- cubic Li9NS3 (Pm-3m): r2SCAN meta-GGA phonon entropy Sph(50 K) 6 J/(mol K), phonon entropy Sph(100 K) 43 J/(mol K), phonon entropy Sph(200 K) 147 J/(mol K), phonon entropy Sph(298 K) 240 J/(mol K), phonon entropy Sph(600 K) 441 J/(mol K), phonon entropy Sph(1000 K) 601 J/(mol K)
- rhombohedral Ga2NiLa (R-3m): r2SCAN meta-GGA distance to the convex hull 61 meV atom⁻¹, E_coh 4.18 eV atom⁻¹, N(EF) 0.60 per eV per atom, γ_bare 5.64 mJ/(mol K²), ρ_calc 6.99 g/cm3
- Pd2Si (Fm-3m): PBEsol+DMFT γ 3.945 mJ/(mol K²) [experiment: Pd2Si (P-62m): Sommerfeld coefficient = 1.659 mJ/(mol K²) (low-temperature specific heat)]
- Sr2Au3Zn (Fmmm): r2SCAN meta-GGA distance to the convex hull 1 meV atom⁻¹, E_coh 3.27 eV atom⁻¹, N(EF) 0.52 per eV per atom, γ_bare 7.38 mJ/(mol K²), ρ_calc 9.13 g/cm3, energy of formation including the spin-orbit interaction -0.715 eV atom⁻¹
- LaV2Ir2 (I4/mmm): r2SCAN meta-GGA distance to the convex hull 67 meV atom⁻¹, E_coh 6.11 eV atom⁻¹, N(EF) 0.60 per eV per atom, γ_bare 7.10 mJ/(mol K²), ρ_calc 10.95 g/cm3, energy of formation including the spin-orbit interaction -0.605 eV atom⁻¹
- trigonal Bi2Rh4La3Sb2 (P-3m1): r2SCAN meta-GGA distance to the convex hull 107 meV atom⁻¹, E_coh 4.75 eV atom⁻¹, N(EF) 0.49 per eV per atom, γ_bare 12.6 mJ/(mol K²), ρ_calc 9.29 g/cm3, energy of formation including the spin-orbit interaction -0.806 eV atom⁻¹
- tetragonal ZrScY2O (P4/mmm): r2SCAN meta-GGA distance to the convex hull 109 meV atom⁻¹, E_coh 5.35 eV atom⁻¹, N(EF) 0.97 per eV per atom, γ_bare 11.45 mJ/(mol K²), ρ_calc 5.04 g/cm3
- cubic Zr3LuN4 (Pm-3m): r2SCAN meta-GGA lowest zone-center optical phonon frequency (negative if imaginary) 173.7 1/cm, average linear thermal expansion coefficient at room temperature 6.578 ppm/°C, mean Gruneisen parameter ⟨γ⟩ (300 K) 1.789, Cp at room temperature 162.32 J/(mol K), standard entropy at 298.15 K 158.64 J/(mol K)
- YRu2Cd3 (P6/mmm), at 15 GPa: PBEsol+DMFT γ 17.826 mJ/(mol K²)
- tetragonal In5RhLu (P4/mmm): PBEsol+DMFT γ 5.348 mJ/(mol K²)
- monoclinic Y4PS (C2/m): r²SCAN+rVV10 distance to the convex hull 67 meV atom⁻¹, E_coh 5.38 eV atom⁻¹, N(EF) 0.58 per eV per atom, γ_bare 8.22 mJ/(mol K²), ρ_calc 4.34 g/cm3
- orthorhombic Co10ScLa (Pmmm): r2SCAN meta-GGA distance to the convex hull 49 meV atom⁻¹, E_coh 4.63 eV atom⁻¹, N(EF) 0.78 per eV per atom, γ_bare 22.0 mJ/(mol K²), ρ_calc 7.71 g/cm3
- hcp Ni (P63/mmc): r2SCAN meta-GGA constant-volume heat capacity at 50 K 4.1 J/(mol K), constant-volume heat capacity at 100 K 13.7 J/(mol K), constant-volume heat capacity at 200 K 21.1 J/(mol K), constant-volume heat capacity at 298 K 23.1 J/(mol K), constant-volume heat capacity at 600 K 24.5 J/(mol K), constant-volume heat capacity at 1000 K 24.8 J/(mol K) [experiment: Ni (phase not stated): heat capacity = 26.1 J/(mol K) (mean specific heat)]
- GaN (P42/mnm): DFT (PBEsol) lowest zone-center optical phonon frequency (negative if imaginary) 76.68 1/cm, average linear thermal expansion coefficient at room temperature 3.742 ppm/°C, mean Gruneisen parameter ⟨γ⟩ (300 K) 0.782, Cp at room temperature 35.90 J/(mol K), standard entropy at 298.15 K 33.70 J/(mol K) [experiment: GaN (P63mc): heat capacity = 35.4 J/(mol K) (single crystal, 298 K, DSC), standard entropy = 36.5 J/(mol K) (powder, 298 K, heat-capacity calorimetry); GaN (hexagonal, P63mc): linear thermal expansion coefficient = 5.59 10⁻⁶/K (used for in-plane mismatch)]
- tetragonal Rh2ScCa (P4/mmm): PBEsol+DMFT γ 2.944 mJ/(mol K²)
- monoclinic Ga2Cu2SeS3 (C2): PET-OMAD-S (machine-learned potential) average linear thermal expansion coefficient at room temperature 7.760 ppm/°C, mean Gruneisen parameter ⟨γ⟩ (300 K) 0.923, Cp at room temperature 183.28 J/(mol K), standard entropy at 298.15 K 253.52 J/(mol K)